SrCu₂SiS₄ [I4̄2m, No. 121]
functional: r2SCAN
Frohlich coupling strength for holes: 1.12
hole-polaron binding energy E_b: 36 meV
polaron mass for holes: 0.93 m0
average LO phonon energy: 32 meV

TiCrAs [P6̄2m, No. 189]
functional: PBEsol with the coupling to phonons
linear specific heat coefficient: 5.03 mJ/(mol K²)

C10H11FeN4O3S [P-1]
functional: r²SCAN+rVV10
effective mass of holes at an angle of 9° to [101̄]: 9.7 m0
effective mass of holes at an angle of 15° to [101]: 28 m0

Y₂Pd₆B [R3̄m, No. 166], (0001) surface, 18.5 Å film
functional: PBEsol
theoretical band gap E_g: 0.0 eV

HfV(PO₄)₃ [R3c, No. 161]
functional: r²SCAN shifted to the HSE06 gap
refractive index at 589 nm (E ⊥ c): 2.19
refractive index n in the crystallographic c direction at λ = 589 nm: 2.10

NH₄SCN [P2₁/c, No. 14]
functional: r2SCAN
non-SOC r2SCAN band gap: 4.67 eV

β-MoSi₂
functional: HSE06
onset energy of strong light absorption (abs. coeff. 10/μm): 1.685 eV
reflectance at 589 nm: 50.90 %
index of refraction at 589 nm: 5.691
index of refraction at 193 nm: 3.241
k at 193 nm: 3.461
measured: MoSi2 (C11b, I4/mmm): refractive index 4.781 (single crystal, at 619.9 nm, along c, ellipsometry)

LiCaAs [Pnma, No. 62]
functional: r2SCAN
energy above hull (E_hull): 0.0 meV atom⁻¹
cohesive energy: 3.41 eV/atom
mass per unit volume: 3.30 g/cm3

K₃TlCe₂S₆ [C2/m, No. 12]
functional: r²SCAN+rVV10
energy above hull (E_hull): 37 meV atom⁻¹
cohesive energy: 4.36 eV/atom
mass per unit volume: 3.97 g/cm3
formation energy per atom including spin-orbit coupling: -1.661 eV/atom

Li₃As [P6₃/mmc, No. 194]
functional: phonons at Γ and the response to a field (r²SCAN+rVV10)
relative permittivity ε_r (static, AMSET input): 11.1
effective polar optical phonon energy ħω_po: 41 meV

Cs3UNp2Se6 [C2/m]
functional: r²SCAN+rVV10
V/N: 34 Å^3/atom

AgTiNbO₅ [P2₁/m, No. 11]
functional: HSE06
theoretical E_g^dir: 3.62 eV

CaPtGa₄ [Cmcm, No. 63]
functional: r2SCAN
N(E_F): 0.28 per eV per atom

Ca3Cu4Ga2 [C2/m]
functional: r2SCAN
CIELAB lightness: 82
CIELAB a* (+ red, − green): -1
colour coordinate b*: 2
CIELAB chroma C*: 2

PaRu₂In [Fm3̄m, No. 225], +0.8% biaxial strain in the (001) plane
functional: PBEsol
mass per unit volume: 12.60 g/cm3
⟨d_NN⟩: 2.863 angstrom
shortest Pa–X distance (X in the first shell): 2.863 angstrom
longest Pa bond length in the first coordination shell: 2.863 angstrom
perpendicular strain ε_⊥ along the (001) normal: -1.124 %

2H-AgAlO₂
functional: r2SCAN
remark: without LO-TO splitting
highest-frequency Γ mode without LO–TO splitting: 807 cm⁻¹
measured: AgAlO2 (3-layer polytype, R-3m): highest zone-centre phonon 711 cm⁻¹ (powder, Raman)

NiPd₃O₆ [Pmc2₁, No. 26]
functional: r²SCAN+U
heat of formation: -0.7 eV/atom

K₂ScUSe₄ [P2/m, No. 10]
functional: r²SCAN+rVV10
heat of formation: -1.7 eV/atom

Cs₂La₂PaS₆ [C2/m, No. 12]
functional: r²SCAN+rVV10
per-atom electron population of the occupied Pa(5f) states: 1.8
occupied Pa 5f band centre relative to the VBM: -1.28 eV
per-atom electron population of the occupied S(3p) states: 4.7
occupied S 3p band centre relative to the VBM: -3.32 eV

C₁₄H₃₂I₄P₂Se₂ [P1̄, No. 2]
functional: r²SCAN+rVV10
heat of formation: -0.2 eV/atom

Fe₇Pt₉ [I4/mmm, No. 139]
functional: PBEsol+DMFT
remark: not the ground state
maximum long-time d-shell magnetic moment in the paramagnetic phase: 2.841 μB
largest instantaneous d-shell magnetic moment: 2.994 μB

D022 NbAl₃ [I4/mmm, No. 139]
functional: r2SCAN
D(E) averaged from about 0.2 eV below to about 0.2 eV above E_F: 0.139 states/eV per atom

Y₂Mn₁₂GaGe₁₁ [P6mm, No. 183]
functional: r2SCAN
N(E_F): 0.33 per eV per atom

AgPtF6 [C2/c]
functional: r2SCAN
magnetic moment per atom: 0.0 μB/atom

ZrF₄ [P2₁/c, No. 14], (110) surface, outermost layer half a plane of F, subsurface F, half a plane of F and F
functional: r2SCAN
F surface-atom displacement along the outward normal, referenced to the slab center: -0.05 angstrom

BaGe₂O₅ [Cmce, No. 64], Ge-site vacancy, site 8f at 0 -0.0 0.36, in the growth that favours it most
functional: r²SCAN with HSE06 band edges
formation energy in the +2 charge state with the Fermi level at the valence band maximum: 2.06 eV
formation energy in the +1 charge state with the Fermi level at the valence band maximum: 3.03 eV
formation energy in the 0 charge state with the Fermi level at the valence band maximum: 4.70 eV
formation energy in the -1 charge state with the Fermi level at the valence band maximum: 6.95 eV
formation energy in the -2 charge state with the Fermi level at the valence band maximum: 9.35 eV
formation energy in the -3 charge state with the Fermi level at the valence band maximum: 11.92 eV

Ti₂SnN [R3m, No. 160]
functional: r2SCAN
unscreened Drude ħω_p: 4.53 eV
minimum unscreened ħω_p over polarizations: 2.66 eV
energy of the lowest plasmon mode: 15.44 eV
α_s (opaque sample): 44 %
light transmittance τ_v of a 10 nm layer: 24 %
width of the photon-energy range with hyperbolic dispersion: 0.00 eV

Zn₂GaV₃O₈ [R3̄, No. 148]
functional: r²SCAN+U
shear modulus: 77.8 GPa
Young modulus: 206 GPa
Poisson's ratio: 0.32
mass per unit volume: 5.39 g/cm3
K: 190 GPa
A^U: 0.29

Fe₂Co₂Al₇ [C2/m, No. 12]
functional: r2SCAN
shear modulus: 90.7 GPa
Young modulus: 223 GPa
Poisson's ratio: 0.23
mass per unit volume: 4.77 g/cm3
K: 137 GPa
A^U: 0.29

Mn₁₃Fe₃ [Amm2, No. 38]
functional: r²SCAN+DMFT at 600 K with a fixed double counting, paramagnetic
DMFT bandgap E_g in the PM phase: 0.0 eV
largest single-axis instantaneous local moment from dynamical mean-field theory: 3.31 μB
maximum persistent local moment μ_loc (one Cartesian component, paramagnetic DMFT): 2.95 μB

Li2Sn5 [P4/mbm]
functional: r2SCAN
V/N: 23 Å^3/atom
measured: volume 23.56 Å³/atom (diffraction)

Au₄Zn₅ [I4/mmm, No. 139]
functional: r2SCAN
unscreened Drude ħω_p: 8.41 eV
localised surface plasmon Q factor (−ε_1/ε_2) for 633 nm light: 1.5
α_s (opaque sample): 18 %
light transmittance τ_v of a 10 nm layer: 24 %
width of the photon-energy range with hyperbolic dispersion: 0.00 eV
average interband contribution to Im(ε) in the 800–2500 nm range: 32